Simulation summary

Q: What does DFT-r2SCAN give for a (10-12)-oriented surface of Sc2Mg3Sn3 in P63/mcm?
A: The work function Φ is 4.02 eV.

Q: What does DFT-r2SCAN give for a (103)-oriented surface of BaZn2Si2 in I4/mmm (top layer Zn, then Si)?
A: The work function Φ is 3.52 eV.

Q: What does DFT-r2SCAN give for a thin (101)-oriented layer of TaRu5Si4 (about 9 Å thick (on the ordered crystal's own axes), with Co for the outermost Ru) (remark: doubtful)?
A: The work function Φ is 4.79 eV.

Q: What does DFT-r2SCAN give for the (110) surface of CaBiCr2O8 in I-4m2 (ending in 2 O over CaCr)?
A: The work function Φ is 5.01 eV.

Task: estimate the DFT-r2SCAN result for a (100)-oriented surface of Sr2PdZn3Ga4 in P-4m2 (top layer SrPdZnGa2, then SrZn2Ga2).
Answer: work function Φ 3.75 eV

Q: What does DFT-r2SCAN give for a (11-20)-oriented surface of Ta2Co3Ga in P63/mmc?
A: The work function Φ is 4.46 eV.

Task: estimate the r²SCAN+SOC result for a (100)-oriented surface of YPt2GaGe in P4/nmm (6.2 Å film).
Answer: work function Φ 4.16 eV

Task: estimate the DFT-r2SCAN result for a (010)-oriented surface of 6H-SrIrO3 in C2/c (top layer a half-occupied layer of SrIrO, then 2 O).
Answer: work function Φ 3.87 eV
As measured, SrIrO3 (orthorhombic perovskite, Pnma) has a work function of 5.3 eV (film, XPS secondary electron cut-off).

Task: estimate the DFT-r2SCAN result for a (100)-oriented surface of NbNiGe in Pnma (top layer Ni, then Ge).
Answer: work function Φ 4.65 eV

Q: What does r²SCAN+rVV10 give for a freestanding sheet of PdV2Te6 in C2/m (2 layers)?
A: The work function Φ is 5.09 eV.

Q: What does DFT-r2SCAN give for a (01-15)-oriented surface of Ca2Al3Sn in R-3m?
A: The work function Φ is 3.51 eV.

Q: What does DFT-PBEsol give for a (10-10)-oriented surface of tin ditelluride in P-3m1 (11.1 Å film)?
A: The work function Φ is 4.67 eV.